Simulation summary

[DFT (r2SCAN)] Ca6Pd3Cu (P21/m): energy above the convex hull = 87 meV atom⁻¹, atomisation energy per atom = 3.28 eV/atom, Fermi-level density of states = 0.48 per eV per atom, bare electronic specific heat coefficient γ = 11.4 mJ/(mol K²), density ρ = 3.79 g/cm^3
[DFT (r2SCAN)] SnYbLa (I4/mmm): energy above the convex hull = 0.0 meV atom⁻¹, atomisation energy per atom = 3.87 eV/atom, Fermi-level density of states = 0.38 per eV per atom, bare electronic specific heat coefficient γ = 2.70 mJ/(mol K²), density ρ = 7.38 g/cm^3, SOC-corrected formation energy = -0.801 eV/atom
[DFT (r2SCAN)] Zr2Mg2Sc3 (Cmmm): energy above the convex hull = 46 meV atom⁻¹, atomisation energy per atom = 3.83 eV/atom, Fermi-level density of states = 0.72 per eV per atom, bare electronic specific heat coefficient γ = 11.83 mJ/(mol K²), density ρ = 3.65 g/cm^3
[r2SCAN+U+rVV10] Re2MnO8 (C2/m): S_vib(50 K) = 36 J/(mol K), S_vib(100 K) = 94 J/(mol K), S_vib(200 K) = 191 J/(mol K), S_vib(298 K) = 266 J/(mol K), S_vib(600 K) = 424 J/(mol K), S_vib(1000 K) = 554 J/(mol K)
[r2SCAN+rVV10] a-Ta0.52Ti0.48Ox (remark: a learned potential made the glass): S_vib(300 K) = 2.26 k_B per atom, zero-point energy per atom = 73.4 meV atom⁻¹
[PBEsol+DMFT] NiSrGe2 (Cmcm): Sommerfeld coefficient = 5.324 mJ/(mol K²)
[DFT (r2SCAN)] ZnSr2Si2 (C2/m): energy above the convex hull = 70 meV atom⁻¹, atomisation energy per atom = 3.34 eV/atom, Fermi-level density of states = 0.29 per eV per atom, bare electronic specific heat coefficient γ = 3.40 mJ/(mol K²), density ρ = 3.87 g/cm^3
[DFT (r2SCAN)] IrCa4O6 (R-3c): energy above the convex hull = 30 meV atom⁻¹, atomisation energy per atom = 5.55 eV/atom, Fermi-level density of states = 0.07 per eV per atom, bare electronic specific heat coefficient γ = 1.9 mJ/(mol K²), density ρ = 5.32 g/cm^3, SOC-corrected formation energy = -2.609 eV/atom
[PBEsol+DMFT] Sn3RuY3Ge2 (P-62m): Sommerfeld coefficient = 11.466 mJ/(mol K²)
[r2SCAN+rVV10, quasi-harmonic to first order, at constant pressure, with the electrons' part, if any] Ca2LaRuO6 (Pc): constant-pressure heat capacity C_p at 300 K computed with the r2SCAN functional = 202 J/(mol K)
[DFT (r2SCAN)] LiUO2(BO3) (P21/c): S_vib(50 K) = 12.0 J/(mol K), S_vib(100 K) = 39.2 J/(mol K), S_vib(200 K) = 97.6 J/(mol K), S_vib(298 K) = 148.0 J/(mol K), S_vib(600 K) = 258.4 J/(mol K), S_vib(1000 K) = 352.0 J/(mol K)
[DFT (r2SCAN)] Ga3CuSc3 (C2/m): energy above the convex hull = 11 meV atom⁻¹, atomisation energy per atom = 4.12 eV/atom, Fermi-level density of states = 0.63 per eV per atom, bare electronic specific heat coefficient γ = 10.50 mJ/(mol K²), density ρ = 5.25 g/cm^3
[r2SCAN+rVV10] Hg3SeS2 (Cc): energy above the convex hull = 38 meV atom⁻¹, atomisation energy per atom = 2.05 eV/atom, Fermi-level density of states = 0.005 per eV per atom, bare electronic specific heat coefficient γ = 0.072 mJ/(mol K²), density ρ = 7.73 g/cm^3, SOC-corrected formation energy = -0.219 eV/atom
[DFT (r2SCAN)] GaAu2La5 (I4/mcm): energy above the convex hull = 35 meV atom⁻¹, atomisation energy per atom = 4.28 eV/atom, Fermi-level density of states = 0.96 per eV per atom, bare electronic specific heat coefficient γ = 18.08 mJ/(mol K²), density ρ = 8.10 g/cm^3, SOC-corrected formation energy = -0.637 eV/atom
[DFT (r2SCAN)] AlCu5Zr2 (Pbam): energy above the convex hull = 60 meV atom⁻¹, atomisation energy per atom = 4.54 eV/atom, Fermi-level density of states = 0.50 per eV per atom, bare electronic specific heat coefficient γ = 9.36 mJ/(mol K²), density ρ = 7.43 g/cm^3
[DFT (r2SCAN)] Ga2RhCo (Fm-3m): energy above the convex hull = 12 meV atom⁻¹, atomisation energy per atom = 4.41 eV/atom, Fermi-level density of states = 0.25 per eV per atom, bare electronic specific heat coefficient γ = 2.32 mJ/(mol K²), density ρ = 9.77 g/cm^3
[r2SCAN+rVV10] Rb2N3 (Fdd2): energy above the convex hull = 97 meV atom⁻¹, atomisation energy per atom = 3.33 eV/atom, Fermi-level density of states = 0.20 per eV per atom, bare electronic specific heat coefficient γ = 2.40 mJ/(mol K²), density ρ = 1.84 g/cm^3
[r2SCAN+rVV10] ThSbSe (P4/nmm): energy above the convex hull = 26 meV atom⁻¹, atomisation energy per atom = 5.42 eV/atom, Fermi-level density of states = 0.43 per eV per atom, bare electronic specific heat coefficient γ = 3.06 mJ/(mol K²), density ρ = 9.02 g/cm^3, SOC-corrected formation energy = -1.462 eV/atom
[DFT (r2SCAN)] AuCu6 (R-3m): energy above the convex hull = 49 meV atom⁻¹, atomisation energy per atom = 3.80 eV/atom, Fermi-level density of states = 0.30 per eV per atom, bare electronic specific heat coefficient γ = 4.90 mJ/(mol K²), density ρ = 11.02 g/cm^3, SOC-corrected formation energy = 0.018 eV/atom
[DFT (r2SCAN)] TiCeGe (P4/nmm): energy above the convex hull = 20 meV atom⁻¹, atomisation energy per atom = 4.88 eV/atom, Fermi-level density of states = 1.13 per eV per atom, bare electronic specific heat coefficient γ = 7.95 mJ/(mol K²), density ρ = 6.35 g/cm^3; vs lab value: Sommerfeld coefficient 270 mJ/(mol K²) (tetragonal, heavy-fermion, low-temperature constant C/T, specific heat)
[DFT (r2SCAN)] PdTiP (P-62m): energy above the convex hull = 18 meV atom⁻¹, atomisation energy per atom = 5.03 eV/atom, Fermi-level density of states = 0.47 per eV per atom, bare electronic specific heat coefficient γ = 3.33 mJ/(mol K²), density ρ = 7.12 g/cm^3
[PBEsol+DMFT] TiRu (Cmmm): Sommerfeld coefficient = 3.982 mJ/(mol K²)
[DFT (r2SCAN)] Zn4AgLa5 (P4/mmm): energy above the convex hull = 0.0 meV atom⁻¹, atomisation energy per atom = 3.16 eV/atom, Fermi-level density of states = 0.92 per eV per atom, bare electronic specific heat coefficient γ = 21.7 mJ/(mol K²), density ρ = 6.62 g/cm^3
[PBEsol+DMFT] Al2Pd3Ca (P6/mmm): Sommerfeld coefficient = 4.506 mJ/(mol K²)
[DFT (r2SCAN)] Cu2BaGeS4 (P3121): S_vib(50 K) = 31.2 J/(mol K), S_vib(100 K) = 91.2 J/(mol K), S_vib(200 K) = 191.2 J/(mol K), S_vib(298 K) = 261.6 J/(mol K), S_vib(600 K) = 395.2 J/(mol K), S_vib(1000 K) = 495.2 J/(mol K)
[DFT (PBEsol)] hcp Ti: mean coefficient of linear thermal expansion at T = 300 K = 7.476 10⁻⁶/K, average Grüneisen parameter at 300 K = 1.112, heat capacity at 300 K under constant pressure = 24.31 J/(mol K), entropy (298.15 K) = 31.74 J/(mol K); vs lab value: linear thermal expansion coefficient 8.5 10⁻⁶/K (hcp, 298 K), Grüneisen parameter 1.18 (at normal volume (V/V0 = 1)), heat capacity 24.8 J/(mol K) (α, 293 K), standard entropy 30.65 J/(mol K) (α, 298 K)
[DFT (r2SCAN)] InZr4Mg (Cmmm): energy above the convex hull = 32 meV atom⁻¹, atomisation energy per atom = 4.65 eV/atom, Fermi-level density of states = 0.82 per eV per atom, bare electronic specific heat coefficient γ = 11.52 mJ/(mol K²), density ρ = 6.16 g/cm^3
[a learned potential, quasi-harmonic to first order, at constant pressure, without any electrons' part, on a structure that the potential relaxed and DFT didn't] GaFe3Ti4 (Im-3m): heat capacity at constant pressure at 300 K by a learned potential = 184.8 J/(mol K)
[r2SCAN+rVV10] LaK2Cl5 (Pnma): isochoric molar heat capacity at 50 K = 76.8 J/(mol K), isochoric molar heat capacity at 100 K = 144.8 J/(mol K), isochoric molar heat capacity at 200 K = 182.4 J/(mol K), isochoric molar heat capacity at 298 K = 191.2 J/(mol K), isochoric molar heat capacity at 600 K = 197.6 J/(mol K), isochoric molar heat capacity at 1000 K = 199.2 J/(mol K)
[PBEsol+DMFT] AuTi3 (P4/mmm): Sommerfeld coefficient = 14.240 mJ/(mol K²)
[DFT (r2SCAN)] SnPt12Y3 (P4/mmm): energy above the convex hull = 1 meV atom⁻¹, atomisation energy per atom = 6.13 eV/atom, Fermi-level density of states = 0.62 per eV per atom, bare electronic specific heat coefficient γ = 23.4 mJ/(mol K²), density ρ = 16.68 g/cm^3, SOC-corrected formation energy = -0.845 eV/atom
[DFT (r2SCAN)] eta-Zn2Mg (P63/mmc): V(300 K) = 16.35 A^3/atom, mass density at 300 K = 5.25 g/cm^3, static bulk modulus = 75 GPa, incompressibility at 0 K = 73 GPa, incompressibility at 300 K = 69 GPa, constant-pressure heat capacity at 300 K = 74.1 J/(mol K); vs lab value: volume 16.23 Å³/atom (diffraction), bulk modulus 60.2 GPa (single crystal, Hill average of measured single-crystal elastic constants), heat capacity 75 J/(mol K) (290 to 373 K, mean over 17-100 C); Zn2Mg (η', distorted Ni2In (B8_2) type, P21/m): density 4.34 g/cm³ (density from lattice constants, precipitate in Al-Zn-Mg alloy, electron diffraction)